DFT results

Cs4F12Ga2KLi [No. 166]
functional: DFT-r2SCAN
heat of formation: -3.09 eV/atom

CdCu2GeTe4 [No. 121], on the lattice of Cu2CdSnTe4
functional: DFT-r2SCAN
⟨dNN⟩: 2.662 angstrom
mean distance d_avg of the 4 nearest atoms from the Ge site: 2.684 angstrom

Tl5SbO4 [P2/m]
functional: optB86b-vdW
heat of formation: -0.70 eV/atom

AsKMoO6 [No. 149], gap: G0W0, wavelength: 589, thickness: 500
functional: r2SCAN with independent particles and G0W0's gap, at 589 nm
refractive index at 589 nm (for photon energies below the direct gap): 2.03
optical birefringence at λ = 589 nm (provided ħω is below the direct bandgap): 0.213

hexagonal B2Nb, +1% uniaxial strain along [0001]
functional: DFT-PBEsol
lowest optical-branch frequency at the BZ center (negative for an imaginary mode): 429.0 cm⁻¹
mean free path of electrons at 300 K: 7.262 nm

Ca2(SO3)(SO4) [P-1]
functional: r2SCANh
net magnetic moment μ: 0.00 μB/atom

NiRhF6 [R-3]
functional: r2SCAN+U fit to orders, mean field
mean-field TC from exchange constants fitted to the energies of magnetic configurations: 72 K

ordered Zr0.25Hf0.75C [No. 47]
functional: DFT-PBEsol
calculated band gap Eg: 0.00 eV

HgPbTlY [No. 131]
functional: DFT-r2SCAN
volumetric mass density: 11.13 g cm⁻³
energy relative to competing phases: 10 meV atom⁻¹
atomization energy per atom: 2.75 eV/atom
electronic DOS g(EF): 0.44 per eV per atom

C2SnTi [No. 115]
functional: PET-MAD-S 1.6 (machine-learned potential)
lowest optical-branch frequency at the BZ center (negative for an imaginary mode): 183.4 cm⁻¹
lattice thermal conductivity at 300 K, averaged over x, y and z: 68.53 W/(m·K)
κL perpendicular to c at 300 K: 81.40 W/(m·K)
lattice thermal conductivity in the c direction at 300 K: 42.78 W/(m·K)
average κL at 300 K (isotopically pure): 84.15 W/(m·K)

O3Rb2Ti [No. 63]
functional: DFT-r2SCAN
volumetric mass density: 3.53 g cm⁻³
energy relative to competing phases: 25 meV atom⁻¹
atomization energy per atom: 5.05 eV/atom

LaRu2GeAs [I4mm]
functional: DFT-r2SCAN
line resistivity at 8 nm linewidth and 300 K (square cross-section, r2SCAN): 23.5 μΩ cm

Ni3P4 [No. 14]
functional: DFT-PBE
volumetric mass density: 5.16 g cm⁻³
energy relative to competing phases: 132 meV atom⁻¹
atomization energy per atom: 4.34 eV/atom
electronic DOS g(EF): 0.48 per eV per atom

rock-salt BaS [No. 225], +1.5% biaxial strain in the (111) plane
functional: PET-OMat-S (machine-learned potential)
volume: 34.2 Å3/atom
lab value: unstrained BaS (Fm-3m): volume = 32.58 Å³/atom (diffraction)

L12 Cu3Pt, +1.2% uniaxial strain along [001]
functional: MEAM (force field)
lowest optical-branch frequency at the BZ center (negative for an imaginary mode): 104.6 cm⁻¹

TlCaI3 [Pnma]
functional: r2SCAN+rVV10
volumetric mass density: 5.25 g cm⁻³
energy relative to competing phases: 15 meV atom⁻¹
atomization energy per atom: 3.18 eV/atom

CsBr2Cl [R3m]
functional: DFT-HSE06
calculated band gap Eg: 3.29 eV

LiLa4CuO8 [Cmmm]
functional: DFT-HSE06
heat of formation: -2.84 eV/atom

As2Zn [No. 33]
functional: DFT-r2SCAN
calculated band gap Eg: 1.27 eV
lab value: As2Zn (P21/c): band gap = 0.92 eV

Ca2Cl7Cs3 [No. 139]
functional: DFT-r2SCAN
net magnetic moment μ: 0.00 μB/atom

monoclinic Li2O3Zr [No. 15]
functional: DFT-PBEsol
calculated min. direct gap: 3.852 eV
lab value: smallest direct gap = 5.5 eV (powder, UV-vis diffuse reflectance)

Cl4CrH2Mo [No. 83]
functional: r2SCAN+U
net magnetic moment μ: 0.00 μB/atom

InNbO3 [No. 1], no spin
functional: DFT-r2SCAN
volume: 15.1 Å3/atom

HfSn2S5Se [Cm], sheet, 1 layer
functional: PET-OMat-S+D3(BJ) (machine-learned potential)
energy of cleavage: 0.33 J m⁻²

Au2BaSe2 [No. 141]
functional: r2SCAN, of the electrons alone
index of refraction: 2.458
Δn: 0.062

AsFSrZn [No. 129]
functional: DFT-r2SCAN
heat of formation: -2.12 eV/atom

LiCoTiO4 [Imma]
functional: the Bethe-Salpeter equation (on r2SCAN's bands)
lowest singlet exciton binding energy from the Bethe–Salpeter equation: 1.152 eV
splitting between the lowest singlet and the lowest bright exciton: 642 meV
energy of the first non-dark singlet exciton relative to the lowest singlet: 642 meV
total oscillator strength per unit volume of the lowest-energy bright exciton: 0.31 per nm³
lowest bright exciton oscillator strength for optimally polarised light: 0.9 per nm³
ΔEST: 619.5 meV

Cu2S2SeSi [No. 44]
functional: DFT-r2SCAN
hole effective mass in the heaviest direction: 14.007 m₀
energy separation to the next band at the valence band maximum: 0.92 eV
average effective mass of the heavier carrier: 0.85 m₀

Cs2MgGeBr6 [P63mc]
functional: r2SCAN+rVV10
volume: 32.9 Å3/atom

F12H8K2Pd [No. 2]
functional: r2SCAN+rVV10
volumetric mass density: 2.53 g cm⁻³
atomization energy per atom: 3.45 eV/atom

Ag2Au [No. 166]
functional: DFT-r2SCAN
heat of formation: -0.04 eV/atom

CaH6NaPt [No. 216]
functional: r2SCAN with the coupling to phonons
electronic heat capacity coefficient γel (r2SCAN functional): 3.99 mJ/(mol K²)